Simulation summary

* CrMn2O6Sb (space group R3, no. 146): r2SCAN largest atomic magnetic moment 4.10 μ_B, μ_0M_s 0.00 T, ferromagnetic stabilization energy relative to the lowest competing magnetic order -48 meV per magnetic atom [expt.: CrMn2O6Sb (P21/c): ordered moment 4.8 μB (for Mn, 2 K, neutron powder diffraction)]
* Li5Fe3O8 (space group P2/m): r²SCAN+U volume per atom 8.7 Å3/atom